Calculated properties

rock-salt LiCl [Fm-3m] by PBE => theoretical band gap 6.26 eV; vs experimental value: band gap 9.4 eV (NaCl structure)
Rb2Se (rubidium selenide) [Pnma] by HSE06 => theoretical band gap 2.64 eV
zinc-blende CdSe [F-43m] by DD-RSH-CAM with spin-orbit coupling => theoretical band gap 1.88 eV; vs experimental value: band gap 1.7 eV (sphalerite, 300 K, direct)
TlNbO3 (thallium niobate) [P4mm] by HSE06 => theoretical band gap 1.25 eV
BiSb5Se3Te6 [Cm], nanosheet, 1-layer slab by HSE06@PBE => theoretical band gap 1.08 eV
LiHfIrSn [F-43m] by HSE06 => theoretical band gap 2.32 eV
Pr2Ta2O7Cl2 [C2/m] by r2SCAN (remark: 4f levels left out) => theoretical band gap 3.64 eV
rhombohedral Al4C3 [R-3m] by HSE06 => theoretical band gap 2.16 eV; vs experimental value: band gap 2.3 eV (single crystal, optical absorption)
LuMoBO6 [P2_1] by r2SCAN+rVV10 => theoretical band gap 3.10 eV
B1 cesium hydride by PBEsol => theoretical band gap 2.05 eV; vs experimental value: band gap 4.4 eV (at zero pressure)
zinc-blende BeS [F-43m] by PBEsol => theoretical band gap 2.92 eV; vs experimental value: band gap 5.5 eV
fcc iridium by optB88-vdW => theoretical band gap 0.00 eV; vs experimental value: band gap 0 eV (a metal, no gap)
Ba3Au [P6_322] by r2SCAN => theoretical band gap 0.00 eV
ordered Sn0.25Si0.75 [P-4m2] by HSE06 => theoretical band gap 0.75 eV
Na11Te4F3 [Imm2] by r2SCAN => theoretical band gap 1.28 eV
L12 PaIr3 by r2SCAN => theoretical band gap 0.00 eV